DFT results

* half-Heusler SnNiHf in #216: PET-MAD-S 1.6 (machine-learned potential) V/N 18.6 Å^3/atom [lab value: volume = 18.77 Å³/atom (diffraction)]